Simulation summary

r2SCAN gives LiC6 [P6/mmm] (remark: metallic, and in good metals electrons carry most of the heat) an electronic thermal conductivity by Wiedemann Franz at 300 K of 220 W/(m K), a bulk over shear modulus of 1.28, a longitudinal sound speed of 12.2 km/s, a transverse sound speed of 7.53 km/s, a mean sound speed of 8.31 km/s, a Debye temperature of 1214 K and a minimum lattice thermal conductivity of 3.7 W/(m K). Experiment gives LiC6 (P6/mmm) a Debye temperature of 710 K (calorimetric, low-temperature specific heat).
r2SCAN predicts that Heusler ScCu2Ga [Fm-3m] (remark: metallic, and in good metals electrons carry most of the heat) has an electronic thermal conductivity by Wiedemann Franz at 300 K of 42 W/(m K), a bulk over shear modulus of 2.60, a longitudinal sound speed of 5.09 km/s, a transverse sound speed of 2.57 km/s, a mean sound speed of 2.88 km/s, a Debye temperature of 352 K and a minimum lattice thermal conductivity of 0.96 W/(m K).
r2SCAN predicts that orthorhombic Y<sub>2</sub>ScRuGa<sub>3</sub>Ge<sub>2</sub> [Amm2, #38] (remark: metallic, and in good metals electrons carry most of the heat) has an electronic thermal conductivity by Wiedemann Franz at 300 K of 10 W/(m K), a bulk over shear modulus of 1.54, a longitudinal sound speed of 5.25 km/s, a transverse sound speed of 3.10 km/s, a mean sound speed of 3.44 km/s, a Debye temperature of 384 K and a minimum lattice thermal conductivity of 0.90 W/(m K).
r2SCAN gives orthorhombic NdNiGe<sub>3</sub> [Cmmm, #65] (remark: metallic, and in good metals electrons carry most of the heat) an electronic thermal conductivity by Wiedemann Franz at 300 K of 24 W/(m K), a bulk over shear modulus of 1.43, a longitudinal sound speed of 5.15 km/s, a transverse sound speed of 3.10 km/s, a mean sound speed of 3.43 km/s, a Debye temperature of 385 K and a minimum lattice thermal conductivity of 0.90 W/(m K).
r2SCAN predicts that tetragonal SrRhGeSi<sub>2</sub> [I4mm, #107] (remark: metallic, and in good metals electrons carry most of the heat) has an electronic thermal conductivity by Wiedemann Franz at 300 K of 20 W/(m K), a bulk over shear modulus of 2.26, a longitudinal sound speed of 5.27 km/s, a transverse sound speed of 2.78 km/s, a mean sound speed of 3.11 km/s, a Debye temperature of 348 K and a minimum lattice thermal conductivity of 0.85 W/(m K).
r2SCAN predicts that tetragonal Ti<sub>2</sub>MoCu [P4/mmm, #123] (remark: metallic, and in good metals electrons carry most of the heat) has an electronic thermal conductivity by Wiedemann Franz at 300 K of 23 W/(m K), a bulk over shear modulus of 3.79, a longitudinal sound speed of 5.40 km/s, a transverse sound speed of 2.39 km/s, a mean sound speed of 2.69 km/s, a Debye temperature of 325 K and a minimum lattice thermal conductivity of 0.93 W/(m K).
r2SCAN gives tetragonal Sc<sub>3</sub>NiZn<sub>2</sub> [P4/mmm, #123] (remark: metallic, and in good metals electrons carry most of the heat) an electronic thermal conductivity by Wiedemann Franz at 300 K of 28 W/(m K), a bulk over shear modulus of 1.94, a longitudinal sound speed of 5.48 km/s, a transverse sound speed of 3.03 km/s, a mean sound speed of 3.38 km/s, a Debye temperature of 387 K and a minimum lattice thermal conductivity of 0.95 W/(m K).
r2SCAN+rVV10 predicts that SrCoSi [P4/nmm] (remark: metallic, and in good metals electrons carry most of the heat) has an electronic thermal conductivity by Wiedemann Franz at 300 K (r2SCAN) of 41 W/(m K), a bulk over shear modulus of 1.37, a longitudinal sound speed of 4.48 km/s, a transverse sound speed of 2.72 km/s, a mean sound speed of 3.01 km/s, a Debye temperature of 317 K and a minimum lattice thermal conductivity of 0.69 W/(m K).
r2SCAN gives tetragonal HfRhPtGa [I-4m2, #119] (remark: metallic, and in good metals electrons carry most of the heat) an electronic thermal conductivity by Wiedemann Franz at 300 K (PBEsol) of 32 W/(m K), a bulk over shear modulus of 3.17, a longitudinal sound speed of 4.50 km/s, a transverse sound speed of 2.12 km/s, a mean sound speed of 2.38 km/s, a Debye temperature of 284 K and a minimum lattice thermal conductivity of 0.78 W/(m K).
r2SCAN gives Y3Cu6Sn5 [Immm] (remark: metallic, and in good metals electrons carry most of the heat) an electronic thermal conductivity by Wiedemann Franz at 300 K of 24 W/(m K), a bulk over shear modulus of 1.79, a longitudinal sound speed of 4.63 km/s, a transverse sound speed of 2.62 km/s, a mean sound speed of 2.91 km/s, a Debye temperature of 323 K and a minimum lattice thermal conductivity of 0.76 W/(m K).
r2SCAN predicts that tetragonal LaSc<sub>4</sub>Pd<sub>5</sub> [P4/mmm, #123] (remark: metallic, and in good metals electrons carry most of the heat) has an electronic thermal conductivity by Wiedemann Franz at 300 K of 41 W/(m K), a bulk over shear modulus of 2.98, a longitudinal sound speed of 4.62 km/s, a transverse sound speed of 2.22 km/s, a mean sound speed of 2.50 km/s, a Debye temperature of 279 K and a minimum lattice thermal conductivity of 0.71 W/(m K).
r2SCAN gives Zr2Ni7 [C2/m] (remark: metallic, and in good metals electrons carry most of the heat) an electronic thermal conductivity by Wiedemann Franz at 300 K of 30 W/(m K), a bulk over shear modulus of 2.45, a longitudinal sound speed of 5.93 km/s, a transverse sound speed of 3.05 km/s, a mean sound speed of 3.42 km/s, a Debye temperature of 437 K and a minimum lattice thermal conductivity of 1.2 W/(m K).
r2SCAN gives SrGaSi [P-6m2] (remark: metallic, and in good metals electrons carry most of the heat) an electronic thermal conductivity by Wiedemann Franz at 300 K of 3.4 W/(m K), a bulk over shear modulus of 1.28, a longitudinal sound speed of 5.29 km/s, a transverse sound speed of 3.28 km/s, a mean sound speed of 3.61 km/s, a Debye temperature of 374 K and a minimum lattice thermal conductivity of 0.79 W/(m K).
r2SCAN predicts that cubic YAl<sub>2</sub> [Fd-3m, #227] (remark: metallic, and in good metals electrons carry most of the heat) has an electronic thermal conductivity by Wiedemann Franz at 300 K (PBEsol) of 21 W/(m K), a bulk over shear modulus of 1.25, a longitudinal sound speed of 6.72 km/s, a transverse sound speed of 4.18 km/s, a mean sound speed of 4.61 km/s, a Debye temperature of 504 K and a minimum lattice thermal conductivity of 1.1 W/(m K). As measured, YAl2 (Fd-3m) has a Debye temperature of 473 K (MgCu2 type, calorimetric, specific heat).
r2SCAN predicts that tetragonal Pt<sub>2</sub>Si (at T = 300 K) (remark: metallic, and in good metals electrons carry most of the heat; the lattice part leaves out scattering by electrons, so may be too high) has an electronic thermal conductivity by Wiedemann Franz at 300 K of 170 W/(m K), a lattice thermal conductivity (a) of 23 W/(m K), a lattice thermal conductivity (b) of 23 W/(m K) and a lattice thermal conductivity (c) of 8.4 W/(m K).
r2SCAN gives tetragonal Mo<sub>5</sub>Si<sub>3</sub> [I4/mcm, #140] (at T = 300 K) (remark: metallic, and in good metals electrons carry most of the heat; the lattice part leaves out scattering by electrons, so may be too high) an electronic thermal conductivity by Wiedemann Franz at 300 K of 17 W/(m K), a lattice thermal conductivity (a) of 14 W/(m K), a lattice thermal conductivity (b) of 14 W/(m K) and a lattice thermal conductivity (c) of 17 W/(m K). In the lab, Mo5Si3 (I4/mcm) shows a thermal conductivity of 21.8 W/(m K) (293 K) and a thermal conductivity of 21.8 W/(m K) (293 K, 14.2% bound Si).
r2SCAN predicts that tetragonal MgWPd<sub>6</sub> [P4/mmm, #123] (remark: metallic, and in good metals electrons carry most of the heat) has an electronic thermal conductivity by Wiedemann Franz at 300 K of 19 W/(m K), a bulk over shear modulus of 2.07, a longitudinal sound speed of 5.15 km/s, a transverse sound speed of 2.79 km/s, a mean sound speed of 3.12 km/s, a Debye temperature of 377 K and a minimum lattice thermal conductivity of 0.99 W/(m K).
r2SCAN predicts that hexagonal Sr<sub>2</sub>PdGa<sub>3</sub> [P-6m2, #187] (remark: metallic, and in good metals electrons carry most of the heat) has an electronic thermal conductivity by Wiedemann Franz at 300 K of 24 W/(m K), a bulk over shear modulus of 2.08, a longitudinal sound speed of 3.93 km/s, a transverse sound speed of 2.13 km/s, a mean sound speed of 2.37 km/s, a Debye temperature of 241 K and a minimum lattice thermal conductivity of 0.53 W/(m K).
r2SCAN gives cubic RuPtP [F-43m, #216] (remark: metallic, and in good metals electrons carry most of the heat) an electronic thermal conductivity by Wiedemann Franz at 300 K of 150 W/(m K), a bulk over shear modulus of 2.62, a longitudinal sound speed of 5.54 km/s, a transverse sound speed of 2.78 km/s, a mean sound speed of 3.12 km/s, a Debye temperature of 382 K and a minimum lattice thermal conductivity of 1.0 W/(m K).
r2SCAN gives tetragonal Pt<sub>2</sub>Ge [I4/mmm, #139] (remark: metallic, and in good metals electrons carry most of the heat) an electronic thermal conductivity by Wiedemann Franz at 300 K of 120 W/(m K), a bulk over shear modulus of 3.49, a longitudinal sound speed of 4.21 km/s, a transverse sound speed of 1.92 km/s, a mean sound speed of 2.16 km/s, a Debye temperature of 252 K and a minimum lattice thermal conductivity of 0.69 W/(m K).
r2SCAN predicts that tetragonal Co<sub>2</sub>Pt<sub>3</sub> [I4/mmm, #139] (remark: metallic, and in good metals electrons carry most of the heat) has an electronic thermal conductivity by Wiedemann Franz at 300 K (PBEsol) of 170 W/(m K), a bulk over shear modulus of 2.41, a longitudinal sound speed of 4.66 km/s, a transverse sound speed of 2.41 km/s, a mean sound speed of 2.70 km/s, a Debye temperature of 335 K and a minimum lattice thermal conductivity of 0.92 W/(m K).
r2SCAN gives Co2Al2Si [P-3m1] (remark: metallic, and in good metals electrons carry most of the heat) an electronic thermal conductivity by Wiedemann Franz at 300 K of 62 W/(m K), a bulk over shear modulus of 1.67, a longitudinal sound speed of 7.76 km/s, a transverse sound speed of 4.48 km/s, a mean sound speed of 4.97 km/s, a Debye temperature of 635 K and a minimum lattice thermal conductivity of 1.7 W/(m K).
r2SCAN predicts that SrLaAgSn [F-43m] (remark: metallic, and in good metals electrons carry most of the heat) has an electronic thermal conductivity by Wiedemann Franz at 300 K (PBEsol) of 22 W/(m K), a bulk over shear modulus of 1.96, a longitudinal sound speed of 3.53 km/s, a transverse sound speed of 1.94 km/s, a mean sound speed of 2.16 km/s, a Debye temperature of 207 K and a minimum lattice thermal conductivity of 0.42 W/(m K).
r2SCAN gives D03 Ta3W [Fm-3m] (remark: metallic, and in good metals electrons carry most of the heat) an electronic thermal conductivity by Wiedemann Franz at 300 K of 71 W/(m K), a bulk over shear modulus of 3.12, a longitudinal sound speed of 4.35 km/s, a transverse sound speed of 2.06 km/s, a mean sound speed of 2.32 km/s, a Debye temperature of 266 K and a minimum lattice thermal conductivity of 0.70 W/(m K).